composition & method & conventional cell volume \\
\hline
KH2PO4 (tetragonal, I-42d, Z = 4, single crystal, 298 K, X-ray diffraction) & experiment & 387 Å³, or 12.10 Å³ per atom \\
Cu5Si4H2O14 (Pbca, Z = 4, diffraction) & experiment & 1055 Å³, or 10.55 Å³ per atom \\